Computed values

Calculations on tetragonal NbTe4(100) on rhombohedral Sr2NBr(0001) with r2SCAN+rVV10 (remark: this method failed a lab check: work of separation) yield an interfacial work of separation of 0.16 J/m^2.
With r2SCAN shifted to the HSE06 gap with spin–orbit coupling, we obtain for zero-dimensional perovskite PbCs4Br6 an E_onset (direct absorption, α = 1/μm) of 3.95 eV, a calculated energy difference ΔE (absorption onset minus band gap) of 0.01 eV, an E_onset (direct absorption, α = 10/μm) of 3.96 eV, a direct absorption coefficient at 589 nm of 0.00 per μm and an ideal PCE at 0.5 μm absorber thickness (direct transitions only) of 0.0 %.
With LDA, we obtain for orthorhombic NiV in Amm2 (remark: doubtful: it includes the strain energy of another functional's geometry) a formation energy of -0.13 eV atom⁻¹.
With r2SCAN, we obtain for rhombohedral IrLi6RbO6 in R-3m a V/N of 10.0 Å³/atom.
Calculations on V2Ni8Pd in P-1 with r2SCAN yield a plasma frequency ωp of 2.34 eV, a root mean square (RMS) electron velocity on the Fermi surface of 1.69 ×10⁵ m/s, a ρ0λ product of 16.7 ×10⁻¹⁶ Ω m², an ωp,min of 2.06 eV, a largest principal plasma frequency of 2.55 eV and an electrical resistivity times electron mean free path (ρ·λ) for transport along the best axis of 14.0 ×10⁻¹⁶ Ω m².
With r2SCAN+rVV10, we obtain for C28H24N8O10Zn in P-1 a formation energy of -0.36 eV atom⁻¹.
Calculations on SrTiO3 in R-3 with r2SCAN yield an average electron effective mass of 6.10 m_0. In experiments on SrTiO3 (Pm-3m), the electron mass is 1.8 mₑ (roughly, a density-of-states mass, at light doping, below 9 K, from the electronic specific heat, on Nb-doped single crystals).
With r2SCAN, we obtain for non-crystalline Fe0.68B0.21Co0.11 (remark: a learned potential made the glass) a volumetric mass density of 7.44 g/cm³.
Calculations on double perovskite YbNaCs2Cl6 (biaxially strained by -2.4% in the (001) plane) with rSCAN (remark: doubtful) yield a direction-averaged hole mass mh (harmonic mean) of 1.691 m_0.
Calculations on hexagonal SnPtY in P-62m with r2SCAN yield a shear modulus G of 59.6 GPa, a Young modulus of 153 GPa, a Poisson's ratio (μ) of 0.29, a crystal density of 10.3 g/cm³, a hydrostatic bulk modulus of 119 GPa and an elastic anisotropy (universal index) of 0.16.
With r2SCAN+rVV10, we obtain for orthorhombic BiAu2Rb4P in Amm2 a calculated lowest direct bandgap of 1.30 eV and a calculated SOC-corrected band gap of 1.15 eV.
Calculations on rhombohedral PuKTeSe in R3m with r2SCAN+rVV10 yield a magnitude of the Pu spin magnetic moment with spin-orbit coupling of 4.68 μ_B and a spin contribution to the total magnetic moment with SOC of 4.86 μB per formula unit.
With r2SCAN, we obtain for orthorhombic Ag10Pd2Sr in Fmmm a Vzz(Sr) of -1.54 ×10²¹ V/m², a strontium electric field gradient (EFG) asymmetry parameter of 0.42, a Sr quadrupolar coupling constant CQ (absolute value) of 11.3 MHz, a highest nuclear quadrupole resonance frequency of strontium of 1.86 MHz, a Vzz(Pd) of -5.54 ×10²¹ V/m² and a palladium electric field gradient (EFG) asymmetry parameter of 0.85.
With r2SCAN, we obtain for tetragonal CoTa2 in I4/mcm (biaxially strained by +1% in the (110) plane) a lattice constant a of 6.076 angstrom, a c-axis lattice parameter of 5.015 angstrom, a crystal density of 15.10 g/cm³, a mean nearest-neighbour (NN) spacing of 2.570 angstrom, a d_min(Co–first shell) of 2.508 angstrom and a longest center-to-vertex distance in the Co coordination polyhedron of 2.616 angstrom. As measured, unstrained CoTa2 (I4/mcm) has a = 6.116, c = 4.969 Å (diffraction).
Calculations on tetragonal AlCuPd6 in P4/mmm with r2SCAN yield a product of resistivity and electron mean free path along the least favourable axis of 7.93 ×10⁻¹⁶ Ω m².
Calculations on rhombohedral Ni3S2 in R32 with linear response in r2SCAN yield a λe-ph of 0.17.
Calculations on tetragonal Al4Ag4Ba in P42/nmc with r2SCAN yield a formation energy of -0.17 eV atom⁻¹.
With r2SCAN, we obtain for monoclinic CsO2 in C2/m (remark: has imaginary modes; may be too low, without LO-TO splitting) a phonon cut-off frequency ν_max of 1211 cm⁻¹.
With r2SCAN+rVV10, we obtain for monoclinic LaNI in C2/m a formation energy of -1.58 eV atom⁻¹.
With r2SCAN+U, we obtain for monoclinic MgCr3O13P3 in P21/m a formation energy of -2.50 eV atom⁻¹.
Calculations on tetragonal Al2InAg3Se6 in I-4 with r2SCAN with spin–orbit coupling (remark: The undoped crystal's own electrons and holes change the coefficient by 10 μV/K or more up to 10¹⁸ per cm³ at 900 K, and the second set's often at heavier doping and lower temperature too. Those values hang on the gap, and on giving electrons and holes the same relaxation time. r2SCAN usually makes a gap too narrow. HSE06 gives these bands a gap of 1.75 eV) yield a S (undoped, 900 K) of -604 μV/K.
With r2SCAN, we obtain for monoclinic PtRaH3 in C2/c a DOS(EF) (with SOC) of 0.14 per eV per atom.
Calculations on Hf0.71Y0.19Si0.1O1.91 glass with r2SCAN+rVV10 (remark: a learned potential made the glass; this method failed its lab check; its conductivities tend to be low) yield a thermal conductivity (Allen-Feldman, 300 K) of 0.796 W m⁻¹ K⁻¹ and a thermal diffusivity α at 300 K of 0.323 mm²/s.
With r2SCAN, we obtain for trigonal CsTlS2O8 in P-3 an energy above hull (E_hull) of 0.0 meV atom⁻¹, an atomization energy per atom of 4.13 eV atom⁻¹, a crystal density of 4.46 g/cm³ and a SOC-corrected formation energy of -1.507 eV atom⁻¹.